{"compound": "monoclinic calcium metatantalate (CaTa2O6)", "space_group": "C2/m", "method": "r2SCAN meta-GGA", "G [GPa]": 56.6, "modulus of elasticity in tension [GPa]": 145, "Poisson ratio": 0.28, "theoretical density [g/cm³]": 6.68, "incompressibility K [GPa]": 103, "A^U": 0.90}
{"compound": "orthorhombic BeCdTe2(010) surface", "space_group": "Pna21", "method": "r2SCAN+rVV10", "specific surface energy [J/m2]": 0.41}
{"compound": "monoclinic Ho2Si4CN6", "space_group": "P21/c", "system": "antisite carbon on the nitrogen sublattice, reduced coordinates (0.46, 0.71, 0.99), position 4e", "method": "r2SCAN with HSE06 band edges", "number of unpaired electrons in the +1 charge state": 0.00, "number of unpaired electrons in the 0 charge state": 1, "number of unpaired electrons in the -1 charge state": 0.00}
{"compound": "tetragonal ReTa5", "space_group": "P4/mmm", "method": "rev-vdW-DF2", "computed Eg [eV]": 0.00}
{"compound": "tetragonal ordered Sn0.25Ge0.25Si0.5", "space_group": "I-42d", "method": "HSE06 hybrid DFT", "computed minimum direct energy gap [eV]": 1.21, "computed fundamental gap including spin–orbit effects [eV]": 0.97}
{"compound": "rhombohedral Mg3PoO6", "space_group": "R-3", "method": "r2SCAN meta-GGA", "average volume per atom [A^3/atom]": 11.7}
{"compound": "orthorhombic NiCo4Ru(010) surface", "space_group": "Amm2", "system": "5.0 Å thin film", "method": "r2SCAN meta-GGA", "magnetic moment [μB per atom]": 1.71}
{"compound": "trigonal Pb2BaCs3Br9", "space_group": "P-3m1", "method": "r2SCAN+rVV10", "Pb 6p electron count per atom (filled states)": 1.4, "Br 4p electron count per atom (filled states)": 5.6, "occupied Br 4p band centre relative to the VBM [eV]": -1.77}
{"compound": "orthorhombic ZnCs2Ge3Se8", "space_group": "P212121", "method": "r2SCAN-L", "average volume per atom [A^3/atom]": 31.6, "experiment": "volume = 30.14 Å³/atom (293 K, diffraction)"}
{"compound": "BaNd2ZnS5", "space_group": "I4/mcm", "method": "r2SCAN meta-GGA", "Frohlich constant for electrons": 1.56, "binding energy of the electron polaron [meV]": 51, "electron polaron effective mass [mₑ]": 0.63, "Fröhlich electron-phonon coupling parameter for holes": 1.95, "polaron binding energy for holes [meV]": 64, "hole-polaron mass m_pol [mₑ]": 1.1}
{"compound": "Pmc21 AlGaN2(010) [wurtzite (10-10)] on Fm-3m LaN(100), fit 2", "method": "r2SCAN+rVV10", "work of separation [J/m2]": 1.34, "shortest nearest-neighbour distance across the interface [Å]": 1.99, "dipole potential step across the interface [eV]": 2.06}
{"compound": "Sr2ScNbO6", "space_group": "Fm-3m", "system": "on the lattice of Sr2AlNbO6", "method": "HSE06 hybrid DFT", "computed Eg [eV]": 4.51}
{"compound": "triclinic Al2GaB28", "space_group": "P1", "method": "HSE06 hybrid DFT", "computed Eg [eV]": 0.12}
{"compound": "Co5Ru2", "space_group": "C2/m", "method": "DFT (PBEsol)", "D(E) averaged from about 0.2 eV below to about 0.2 eV above EF [states/eV per atom]": 1.452, "spin polarization near the Fermi level [%]": -11.63, "highest spin moment of any atom [Bohr magnetons]": 0.935}
{"compound": "rhombohedral TmCsS2", "space_group": "R-3m", "method": "r2SCAN+rVV10", "average Cs vibrational frequency ωav [cm⁻¹]": 68, "average Tm vibrational frequency ωav [cm⁻¹]": 106, "average S vibrational frequency ωav [cm⁻¹]": 225}
{"compound": "monoclinic In2Sc2SeS5", "space_group": "Cm", "method": "PET-OMat-S+D3(BJ) (machine-learned potential)", "Voigt–Reuss–Hill shear modulus [GPa]": 19.07, "E_VRH [GPa]": 49.10, "νH": 0.287}